Computed values

[r2SCAN+rVV10] Hg3Cd in P63/mmc: density = 12.86 g/cm³, cohesive energy = 0.87 eV/atom, states at Fermi level = 0.36 per eV per atom
[r2SCAN+rVV10] K2TeI2Cl4 in I4/m: density = 3.37 g/cm³, energy above competing phases = 19 meV/atom, cohesive energy = 2.67 eV/atom
[GGA-PBE] Cs3MoF6 in P-31m: calculated least direct gap = 1.19 eV
[HSE] Ga2Te3 (gallium(III) telluride) in Imm2: calculated least direct gap = 1.17 eV
[r²SCAN] ZrPt2Zn in Fm-3m: density = 13.70 g/cm³, cohesive energy = 5.53 eV/atom, states at Fermi level = 0.46 per eV per atom
[r²SCAN] TcLaGe in P4/nmm: volume = 23 Å³ per atom
[GGA-PBE] Ca3Li3SbP2 in P-62m: net moment = 0.0 μB per atom
[r2SCAN+U] kosmochlor (CrNaSi2O6): energy of formation = -2.8 eV per atom
[optB88-vdW] Mg4STe3 in P-4m2, -0.75% equibiaxial strain in (001): energy relative to the unstrained cell = 0.454 meV/atom, mean in-plane stress, positive in tension = -0.296 GPa
[r²SCAN] ZnMg2F6 in P42/mnm: density = 3.80 g/cm³, energy above competing phases = 1 meV/atom, cohesive energy = 4.55 eV/atom
[r²SCAN] Li2SiO3 in Cmc21: static permittivity = 6 [lab value: static permittivity = 6.7 (1 kHz to 10 MHz)]
[r2SCAN+rVV10] Cr2BaTe2 in I4/mmm: energy of formation = -0.8 eV per atom
[r2SCANh] CuAcOSe in P4/nmm: energy of formation = -2.3 eV per atom
[r²SCAN] Al4B6O15 in R3: calculated least direct gap = 6.76 eV
[r²SCAN] GaNaGe in P4/nmm: volume = 21 Å³ per atom
[LDA] HgBr2 (mercuric bromide) in P42/nmc, -2% equibiaxial strain in (001): lowest optical phonon at the zone centre (negative if imaginary) = 10.75 cm⁻¹
[the Bethe-Salpeter equation for an X-ray absorption spectrum (on r2SCAN's bands)] H3AsO3 (arsenous acid) in R3c: cross-section at the first peak of the O K edge by the Bethe-Salpeter equation = 2.219 Mb
[LAK] BSb (boron antimonide), two-dimensional structure: lowest optical phonon at the zone centre (negative if imaginary) = 73.83 cm⁻¹
[r²SCAN] La2CrReO8 in P-1: energy of formation = -2.7 eV per atom
[an optimally tuned hybrid (PBE-based)] TlK3O3 in C2/m: tuned share of exact exchange at short range = 21.1 %, spread of the Wannier function that it's tuned on = 1.25 Å²
[GGA-PBE] TiSiC2 in P3m1: volume = 12 Å³ per atom
[GGA-PBE] MgSb2O6 (magnesium antimonate) in P42/mnm, ε_biax = +3% in the (001) plane, all other strains zero (remark: doubtful): static permittivity = 13
[a calculation of effective masses (r2SCAN on HSE06's structure, without spin-orbit coupling)] chalcopyrite ZnSiAs2 in I-42d: hole mass in the lightest direction = 0.27 mₑ, hole mass in the heaviest direction = 0.41 mₑ, holes' distance to the next band at their edge = 0.15 eV, electrons' least distance to the next band, among the states near their edge = 0.16 eV, holes' least distance to the next band, among the states near their edge = 0.08 eV, distance from the electrons' edge to the other spin's = 0.00 eV
[PBEsol, harmonic] Mn2CoCuO6 in P1: lowest optical phonon at Γ (negative if imaginary) by PBEsol = 139 cm⁻¹, highest phonon at Γ without the LO shift by PBEsol = 617 cm⁻¹, lowest phonon among the waves that double the cell (negative if imaginary) by PBEsol = 75 cm⁻¹, most imaginary phonon (negative, or 0 if there is none) by PBEsol = 0 cm⁻¹, top of the phonon spectrum by PBEsol = 620 cm⁻¹, mean phonon frequency by PBEsol = 362 cm⁻¹
[r²SCAN] Heusler TiFe2Sn in Fm-3m: volume = 13 Å³ per atom [lab value: volume = 13.96 Å³/atom (diffraction)]
[PET-OMAD-S (machine-learned potential)] GaSc2N3 in P-3m1: mean lattice thermal conductivity at 300 K = 10.20 W/(m K), lattice thermal conductivity across the c axis at 300 K = 11.34 W/(m K), lattice thermal conductivity along the c axis at 300 K = 7.937 W/(m K), mean lattice thermal conductivity at 300 K with a single isotope of each element = 10.26 W/(m K)
[r²SCAN] rock-salt LuBi in Fm-3m: calculated band gap = 0.0 eV [lab value: band gap = 0 eV (metallic, no gap)]
[HSE06@PBE] ZnCdS2 in P-4m2: calculated smallest direct gap = 2.516 eV
[r²SCAN] Ca2BN2Cl in R-3m: energy of formation = -1.8 eV per atom
[r2SCAN linear response, Monte Carlo] NiAgF3 in R-3c: Néel temperature by linear response = 223 K
[r²SCAN] ReSeS (rhenium sulfide selenide) in F-43m: energy of formation = -0.6 eV per atom
[AM05] AlGaB4N6 in P3m1 (remark: doubtful: it includes the strain energy of another functional's geometry): energy of formation = -1.0 eV per atom